Calculated properties

BaCa2SbAs (P4mm, #99) was studied in HSE06 hybrid DFT, where its calculated band gap equals 2.17 eV.
ThCuSb (P-6m2, #187) was studied in HSE06 hybrid DFT, where its calculated band gap equals 0.00 eV.
AcScGeO5 (C2/c, #15) was studied in HSE06 hybrid DFT, where its calculated band gap equals 5.34 eV.
La6AuIn3 (Pnnm, #58) was studied in r2SCAN meta-GGA, where its calculated band gap equals 0.00 eV.
Ca4Al3CrSiBO14 (P1, #1) was studied in HSE06 hybrid DFT, where its calculated band gap equals 3.87 eV.
GaBS3 (R-3c, #167) was studied in HSE06 hybrid DFT, where its calculated band gap equals 0.79 eV.
Within HSE06 hybrid DFT, Ca3Rh2Ge3O12 (Ia-3d) is found to have a calculated band gap of 3.70 eV.
Within HSE06 hybrid DFT, Cs3(B12H12)Cl (R-3m, #166) is found to have a calculated band gap of 6.37 eV.
Within HSE06 hybrid DFT, the (001) surface of PbSeO4 (lead selenate) (P2_1/c, #14) (slab thickness = 10.5 Å) is found to have a calculated band gap of 5.12 eV. In experiments on bulk PbSeO4 (P21/c), the band gap is 4.3 eV (powder, diffuse reflectance).
Within optB88-vdW, TaPd3 (Pmmn, #59) is found to have a calculated band gap of 0.00 eV.
ordered GeSe0.5S0.5 (R3m, #160) was studied in HSE06 hybrid DFT, where its calculated band gap equals 0.71 eV. Experimentally, GeSe0.5S0.5 (alloy, Pnma) has a band gap of 1.38 eV (polarised absorption and photoreflectance).
NbMn3Ir5 (R3, #146) was studied in r2SCAN meta-GGA, where its calculated band gap equals 0.00 eV.
TaGeSe2 (P6_3/mmc, #194) was studied in HSE06 hybrid DFT, where its calculated band gap equals 0.00 eV.
LuPoBr (Pmmn, #59) was studied in HSE06 hybrid DFT, where its calculated band gap equals 1.39 eV.
Within WC, La6BiSe8 (Fm-3m, #225) is found to have a calculated band gap of 0.00 eV.
MoAgCl6 (R-3, #148) (uniaxial [1-100] strain of -1%) was studied in HSE06 hybrid DFT (remark: doubtful), where its calculated band gap equals 0.76 eV.
MoRu2 (C2/m, #12) (uniaxial [100] strain of +3%, laterally clamped) was studied in WC, where its calculated band gap equals 0.00 eV.
Within r2SCAN meta-GGA, ZrTiCuZn (Pma2, #28) is found to have a calculated band gap of 0.00 eV.
NiPd6Cu (P4/mmm, #123) was studied in r2SCAN meta-GGA, where its calculated band gap equals 0.00 eV.
BaMgAl (I4/mmm, #139) (uniaxial [110] strain of -1%) was studied in DFT (PBEsol), where its calculated band gap equals 0.00 eV.
PdNi4Cu4In3 (P3m1) (at 6 GPa) was studied in r²SCAN+rVV10, where its calculated band gap equals 0.00 eV.
CH6F6N3As (R-3m, #166) was studied in HISS, where its calculated band gap equals 6.25 eV.
Within r2SCAN meta-GGA, ScTiAu4Al2 (P4/mmm, #123) is found to have a calculated band gap of 0.00 eV.
KAgTeBr6 (P312) was studied in HSE06 hybrid DFT, where its calculated band gap equals 2.89 eV.